Computed values

Task: estimate the r2SCAN+rVV10 result for rhombohedral K4Tb3YS8 [R-3m, rhombohedral] (remark: 4f levels left out).
Answer: computed band gap 2.62 eV

Task: estimate the HSE06 result for InGa5P3As3 [P3m1].
Answer: computed band gap 1.05 eV

Q: What does HSE06 give for tetragonal Pb2Cr3As2O2 [I-4m2, tetragonal]?
A: The computed band gap is 0.00 eV.

Task: estimate the HSE06 result for InGa2Sb3 [Imm2].
Answer: computed band gap 0.53 eV

In experiments on unstrained CuBS2 (I-42d), the band gap is 3.61 eV (powder, UV-Vis diffuse reflectance).
Task: estimate the HSE06 result for CuBS2 [I-42d] (+4.5% uniaxial strain along [001]).
Answer: computed band gap 3.05 eV

Task: estimate the HSE06 result for tetragonal CoNi2Ga3 [P4/mmm, tetragonal] (external pressure of 6 GPa).
Answer: computed band gap 0.00 eV

Q: What does HSE06 give for monoclinic Pd3Pt2Au4 [C2/m, monoclinic]?
A: The computed band gap is 0.00 eV.

As measured, Sb2SeTe2 (R-3m) has a band gap of 0.34 eV (296 K, optical transmission).
Q: What does HSE06 give for rhombohedral Sb2SeTe2 [R3m, rhombohedral]?
A: The computed band gap is 0.49 eV.

Q: What does PBEsol+SOC give for tetragonal Pt3Ni [P4/mmm, tetragonal]?
A: The computed band gap is 0.00 eV.

Q: What does HSE06 give for monoclinic Sr2RhH7 [C2/c, monoclinic]?
A: The computed band gap is 3.69 eV.

Task: estimate the HSE06 result for the (010) face of orthorhombic AuAg4Sn [Amm2, orthorhombic] (t_film = 9.2 Å).
Answer: computed band gap 0.00 eV

Task: estimate the HSE06 result for C14H14Cl2N2OZn [P-1].
Answer: computed band gap 2.65 eV